TPSS run on Hg4SeTe3 in R3m, on the lattice of Cd4SeTe3 finished: theoretical band gap = 0.00 eV
r²SCAN run on rhombohedral barium titanium borate in R-3m finished: volume = 11.9 Å³ per atom; vs measured: BaTi(BO3)2 (R-3): volume = 11.92 Å³/atom (diffraction)
optB88-vdW run on Heusler Pd2LiGe in Fm-3m finished: density of states within about 0.2 eV of the Fermi level = 0.479 states/eV per atom, mean Fermi velocity = 6.718 10⁵ m/s
PET-OMAD-S (machine-learned potential) run on NiAs-type TiAs in P63/mmc finished: shear modulus (Hill average) = 54.99 GPa, Young's modulus (Hill average) = 142.6 GPa, elastic constant C11 = 168.8 GPa, elastic constant C12 = 57.10 GPa, elastic constant C13 = 126.0 GPa, elastic constant C33 = 176.3 GPa
r²SCAN+U run on orthorhombic LuVF6 (lutetium vanadium fluoride) in Imma finished: density = 3.43 g/cm³, energy above competing phases = 65 meV/atom
r²SCAN+U run on trigonal RbNiS2O8 in P-3 finished: magnetic moment = 0.00 μB per atom
anisotropic Eliashberg theory in PBEsol run on Ac2RhTl4In4 in P4/mmm finished: superconducting temperature by anisotropic Eliashberg theory = 0.1 K
r²SCAN+rVV10 run on monoclinic HgAuI3 (mercury gold iodide) in Cc, non-spin-polarized finished: theoretical least direct gap = 2.02 eV
r²SCAN run on trigonal BaEuZn2Si2 (barium europium zinc silicide) in P-3m1 finished: density = 5.41 g/cm³, energy above competing phases = 3 meV/atom, cohesive energy = 3.27 eV/atom, states at Fermi level = 0.42 per eV per atom
r²SCAN run on monoclinic Rb4MoO6 in C2 finished: volume = 22.6 Å³ per atom
PET-MAD-S 1.6 (machine-learned potential) run on trigonal Lu2InN3 (lutetium indium nitride) in P-3m1 finished: shear modulus (Hill average) = 111.0 GPa, Young's modulus (Hill average) = 274.9 GPa, elastic constant C11 = 353.0 GPa, elastic constant C12 = 88.70 GPa, elastic constant C13 = 84.68 GPa, elastic constant C33 = 356.3 GPa
r²SCAN run on cubic intermetallic Zr4TcOs3 in Im-3m finished: logarithmic mean energy of the phonons that couple in r2SCAN = 18.4 meV, product of λ and the phonons' mean square energy = 44 meV²
r²SCAN run on hexagonal TiWSi (titanium tungsten silicide) in P-62m finished: density = 9.59 g/cm³, cohesive energy = 6.26 eV/atom, states at Fermi level = 0.83 per eV per atom
PBE+D3(BJ) run on rhombohedral ordered Mg0.5Zn0.5O in R-3m, (0001) in-plane biaxial strain of +4.5% finished: energy relative to the unstrained cell = 39.99 meV/atom, mean in-plane stress, positive in tension = 13.36 GPa
rev-vdW-DF2 run on rhombohedral Ba3GeSeS4 in R3m finished: density = 4.32 g/cm³
TASK run on monoclinic zirconium oxide, at a pressure of 3 GPa finished: electron effective mass = 1.38 electron masses